r²SCAN+rVV10 predicts that Ba2AlNbO6 in Fm-3m, No. 225 (remark: doubtful) has a CBM effective mass of 1.05 m_e.
CHGNet 0.3.0+D3(BJ) (machine-learned potential) predicts that MoSSe in Cm, No. 8 has an atomic volume of 18.4 Å^3/atom.
HSE predicts that a random alloy of (NixMg1−x)2GeO4 (x = 0.625) in Fd-3m, No. 227 has a calculated VBM–CBM gap of 4.06 eV.
r²SCAN+U predicts that BiCrO3 in Pnma has an atomic volume of 11.7 Å^3/atom. When BiCrO3 (C2/c) is measured, the volume is 11.79 Å³/atom (130 K, diffraction).
HSE gives Ag3PS4 in Pmn21, No. 31 (+1% biaxial (100) strain at constant perpendicular cell length) a calculated Eg (direct) of 2.205 eV. Measurements on unstrained Ag3PS4 (Pmn21) find an optical gap of 2.43 eV (at room temperature, by diffuse reflectance).
r²SCAN with spin–orbit coupling gives holes in half-Heusler TiCoSb (remark: The undoped crystal's own electrons and holes change the coefficient by 10 μV/K or more up to 10¹⁸ per cm³ at 900 K, and the second set's often at heavier doping and lower temperature too. Those values hang on the gap, and on giving electrons and holes the same relaxation time. HSE06 gives these bands a gap of 1.40 eV) a thermopower at 600 K for a doping level of 1e+18 cm⁻³ of 828 μV/K, a thermopower at 600 K for a doping level of 1e+19 cm⁻³ of 630 μV/K, a thermopower at 600 K for a doping level of 1e+20 cm⁻³ of 434 μV/K and a thermopower at 600 K for a doping level of 1e+21 cm⁻³ of 248 μV/K.
r²SCAN+rVV10 gives CsAgCdCl4 in P21/m a main component Vzz of the EFG tensor at Cd of 7.12 ×10²¹ V/m² and a quadrupole asymmetry parameter for cadmium of 0.80.
r²SCAN gives ZnAl2GeN4 in I-42m a calculated density of 4.74 g/cm3, a signed distance to the hull of all other phases (positive above) of 9 meV/atom and a cohesion energy of 4.94 eV per atom.
r²SCAN gives α-Ti in P63/mmc, No. 194 a D(EF) of 0.81 per eV per atom.
r²SCAN+rVV10 with HSE06 band edges predicts that Pnma Sr2Sn(101) on P42/mnm TiO2(101), fit 2 has a ΔEv (Sr2Sn relative to TiO2) of 2.57 eV and a ΔEc (Sr2Sn relative to TiO2) of -0.279 eV.
r²SCAN gives CaCo2N2 in I4/mcm, No. 140 a Re εr at 633 nm wavelength of 4.2 and an ε2 at 633 nm of 16.
r²SCAN gives a neutral vacant Mo site (Va_Mo) in ThMoB4 in Cmmm, No. 65 (molybdenum chemical potential at its upper limit) an unrelaxed defect formation energy of 2.66 eV and a change in net magnetic moment of -2.5 μ_B.
r²SCAN predicts that a (110) slab of face-centered tetragonal In (In-terminated, with In beneath) has a work function φ of 4.03 eV. Experiment gives In (tetragonal, I4/mmm) a work function of 4.12 eV.
r²SCAN+rVV10 gives S4I2O15 in P1, No. 1 a bulk modulus divided by modulus of rigidity of 1.93, a longitudinal sound velocity vL of 3.41 km/s, a transverse elastic wave velocity vt of 1.89 km/s, a Debye sound velocity vD of 2.10 km/s, a Debye temperature TD of 259 K and a minimum lattice thermal conductivity of 0.68 W m⁻¹ K⁻¹.
r²SCAN+SOC gives Ti3TaSn2 in P-3m1 a D(E) averaged from about 0.2 eV below to about 0.2 eV above EF of 0.702 states/eV per atom.
r²SCAN+rVV10 predicts that Rb2MgSnSe4 in I-42m, No. 121 has an occupied Se 4p band center relative to the valence band maximum of -1.31 eV.